DFT results

DFT (LDA) predicts that half-Heusler MgPdSb [F-43m, no. 216] has a volume per atom of 20 A^3/atom.
DFT-r2SCAN gives Cs3VO(CO3)(O2)2 [Cm] a volume per atom of 19 A^3/atom. As measured, Cs3VO(CO3)(O2)2 (Cm) has a volume of 18.91 Å³/atom (296 K, diffraction).
DFT-PBEsol predicts that CaPd6Pb [Fm-3m] has a volume per atom of 16 A^3/atom.
SevenNet-l3i5+D3(BJ) (machine-learned potential) gives berndtite (SnS2) [P-3m1, no. 164] a volume per atom of 23 A^3/atom.
PET-MAD-S 1.6 (machine-learned potential) predicts that InAlN2 [P3m1, no. 156] has a volume per atom of 13 A^3/atom.
r2SCAN+rVV10 gives Sr2AlAsO6 [Fm-3m, no. 225] a volume per atom of 11 A^3/atom.
DFT-r2SCAN gives Ga3Sb2As [Cm] a volume per atom of 27 A^3/atom.
DFT-PBEsol gives Tl4Cl7 [R-3m, no. 166] (4 GPa) a volume per atom of 26 A^3/atom.
DFT-r2SCAN gives Na2Cr3As3 [Pm, no. 6] a volume per atom of 20 A^3/atom.
PET-OMAD-S (machine-learned potential) gives Li2O [Fm-3m, no. 225] a volume per atom of 8 A^3/atom. Experimentally, Li2O (Fm-3m) has a volume of 8.18 Å³/atom (diffraction).
DFT-PBEsol predicts that HfZrTi2O8 [C222, no. 21] has a volume per atom of 13 A^3/atom.
r2SCAN+U predicts that Cs6FeMo2O10 [P-1, no. 2] has a volume per atom of 25 A^3/atom.